Simulation summary

Crystal & Symmetry & Case & Theory & Remark & Result & observed \\
\hline
Mn3Pt12Sn & P4/mmm, no. 123 & - & r²SCAN & - & electric field gradient Vzz at Sn 1.97 ×10²¹ V/m²; Sn quadrupolar asymmetry parameter ηQ 0.00 & - \\
Nd4Si2O7Se3 & I41/amd, no. 141 & absolute temperature 300 K & r²SCAN & - & lattice thermal conductivity along the a axis within a single 100 nm grain 1.2 W/m-K; phonon thermal conductivity in the b direction inside one 100 nm grain 1.2 W/m-K; c-axis lattice thermal conductivity of a single 100 nm grain 0.95 W/m-K & - \\
fergusonite LaNbO4 & - & - & r²SCAN & - & cell volume per atom 14.0 Å³ per atom & volume = 13.85 Å³/atom (diffraction) \\
CsTlGeOS2 & C2/m & - & r²SCAN+rVV10 & - & hole effective mass along the b axis 0.45 m_e; mh* (⊥ bc plane) 2.4 m_e; m*h,∥c 7.3 m_e & - \\
W3Te4 & P63/m & - & r²SCAN & - & near-Fermi-level density of states (DOS, window half-width ≈ 0.4 eV) 0.560 states/eV per atom & - \\
Ba3Cu3Sc4O12 & I4/mcm, no. 140 & (1 0 0) slab, 2 O termination above Ba and, on the other side, 2 O termination above Cu & r²SCAN & - & average surface formation energy 1.32 J m⁻²; filled surface-state position with respect to the VB maximum 0.35 eV; bulk CBM minus lowest unoccupied surface-state energy 0.36 eV; average tensile surface stress (τ11 + τ22)/2 1.6 N/m & - \\
TaCo2Ni & R-3m, no. 166 & - & r²SCAN & - & enthalpy of formation -0.19 eV/atom & - \\
SrCa4Mg2 & Cmmm & - & r²SCAN & - & ωp 3.45 eV; rms band velocity at the Fermi level 3.86 ×10⁵ m/s; product of electrical resistivity ρ and carrier mean free path λ 17.5 ×10⁻¹⁶ Ω m²; smallest principal plasma frequency 2.93 eV; plasma frequency along the direction where it is highest 3.77 eV; ρ × λ (best axis) 15.1 ×10⁻¹⁶ Ω m² & - \\
m-HfO2 & - & carbon-for-oxygen substitution neighboring a tantalum-for-hafnium substitution & PBE0 & the host may rearrange around C_O–Ta_Hf(+5); C_O–Ta_Hf(+5) may not be converged & transition level ε(4+/5+) measured from the VBM 2.56 eV & - \\
Y6Mg23Bi & Fm-3m, no. 225 & - & r²SCAN & - & closest Mg–Mg contact distance 2.93 angstrom; minimum Y–Bi interatomic distance 3.08 angstrom & - \\
KScNb6Cl18 & R3 & - & r²SCAN & - & calculated E_gap 1.18 eV & - \\
Ca2RuO5 & P21/c, no. 14 & - & r²SCAN & - & cell volume per atom 12.5 Å³ per atom & - \\
HfZr2Pd4Sb4 & I-42m, no. 121 & negative charge carriers (e⁻) & r²SCAN with spin–orbit coupling & The undoped crystal's own electrons and holes change the coefficient by 10 μV/K or more up to 10¹⁸ per cm³ at 600 K and up to 10¹⁹ at 900 K, and the second set's often at heavier doping and lower temperature too. Those values hang on the gap, and on giving electrons and holes the same relaxation time. HSE06 gives these bands a gap of 0.77 eV & thermopower at 900 K for a doping level of 1e+18 cm⁻³ -145 μV K⁻¹; thermopower at 900 K for a doping level of 1e+19 cm⁻³ -421 μV K⁻¹; thermopower at 900 K for a doping level of 1e+20 cm⁻³ -302 μV K⁻¹; thermopower at 900 K for a doping level of 1e+21 cm⁻³ -138 μV K⁻¹ & - \\
MgHgSi2P4 & I-4, no. 82 & arsenic-for-silicon substitution, 2d site at (0, 0.5, 0.75) & r²SCAN with HSE06 band edges & - & zero-phonon transition energy for hole capture by the q = 0 defect 1.60 eV; lattice relaxation energy for hole capture by the 0 charge state 0.21 eV; mean energy of the phonons coupled to hole capture by a centre of charge 0 38 meV; lower-bound estimate of the Huang–Rhys parameter S for hole trapping in charge state 0 5.6; classical nonradiative hole-trapping barrier (defect charge 0 before capture) 2.28 eV; emission maximum assuming radiative hole capture by a center of charge 0 1.39 eV & - \\
Pd2CuAs & Fm-3m, no. 225 & - & r²SCAN & - & lightness (L*) 78; a* -11; b* coordinate in CIELAB colour space 2; C* (CIELAB color) 11 & - \\
La4BiSbTe2 & P2/m & - & r²SCAN+rVV10 & - & lightness (L*) 63; a* -1; b* coordinate in CIELAB colour space -3; C* (CIELAB color) 4 & - \\
Fe5Rh6Zn & Immm, no. 71 & - & r²SCAN & - & volume magnetization μ0M 1.64 T; spin polarization at EF -72 % & - \\
ScAu on an AlN (000-1) substrate & - & - & r²SCAN & - & interface energy per unit area 1.37 J m⁻² & - \\
Na2CuZnF8 & Cmmm & - & HSE06 & - & calculated minimum vertical gap between the valence and conduction bands 0.81 eV & - \\
MnSbO & P4/nmm & - & r²SCAN & - & Néel temperature 464 K; magnetic transition temperature from mean-field theory (MFT) 593 K; width of the magnon spectrum 93 meV & - \\
LiLu(CO3)2 & R-3, no. 148 & - & r²SCAN & - & calculated minimum vertical gap between the valence and conduction bands 5.67 eV & - \\
Ga4SnO7 & Pmn21, no. 31 & - & r²SCAN & - & K/μ 1.68; longitudinal elastic wave velocity (vl) 3.99 km/s; sound velocity vT (shear mode) 2.30 km/s; mean acoustic wave velocity 2.56 km/s; T_Debye 311 K; minimum lattice thermal conductivity 0.80 W/m-K & - \\
hexagonal CuAlO2 (10-10) grown on Cu2ZnGeSe4 (001) & - & - & r²SCAN+rVV10 & - & work of separation 0.44 J m⁻²; d_min (film–substrate) 2.17 angstrom; interface dipole Δ -0.72 eV & - \\
C12H8Cl2N4Ni & Fdd2, no. 43 & - & r²SCAN+rVV10 & - & electron effective mass along the c axis 1.4 m_e; electron mass parallel to the a-axis 22 m_e; me* along b 30 m_e & - \\
SrPdSb & P-6m2 & +1% uniaxial strain along [1-100] & HSE06 & - & wavenumber of the lowest-lying optical phonon at the Brillouin zone centre (negative if imaginary) 81.51 cm-1 & - \\
HfNb2Mo & P4/mmm & - & r²SCAN & - & imaginary part of the dielectric constant due to interband transitions at 0.5 eV 89; imaginary part of the dielectric constant due to interband transitions at 0.75 eV 44; imaginary part of the dielectric constant due to interband transitions at 1 eV 28; imaginary part of the dielectric constant due to interband transitions at 1.25 eV 23; imaginary part of the dielectric constant due to interband transitions at 1.5 eV 24; imaginary part of the dielectric constant due to interband transitions at 2 eV 27 & - \\
CoMnCr2Se6 & R3, no. 146 & - & r²SCAN & - & K0 82 GPa & - \\
diamond cubic Si & - & arsenic substitutional neighboring interstitial nickel & r²SCAN & As_Si–Ni_i(0) is lower with its parts further apart & transition level ε(0/+) measured from the VBM 0.74 eV & - \\
ZrRuFeSn & F-43m, no. 216 & (1 1 0) slab, slab thickness = 11.1 Å & r²SCAN & doubtful & near-Fermi-level density of states (DOS, window half-width ≈ 0.2 eV) 0.634 states/eV per atom; spin polarisation in the vicinity of the Fermi level -12.92 %; maximum atom-resolved spin moment 2.632 Bohr magnetons & - \\
Cr2Rh5Ir & Amm2, no. 38 & - & r²SCAN & - & enthalpy of formation -0.14 eV/atom & - \\
Zr2Sn & P63/mmc, no. 194 & - & PET-OMat-S (machine-learned potential) & - & wavenumber of the lowest-lying optical phonon at the Brillouin zone centre (negative if imaginary) 37.30 cm-1 & - \\
Rb3KAu2H6 & P-3m1, no. 164 & - & r²SCAN & - & me* 1.30 m_e & - \\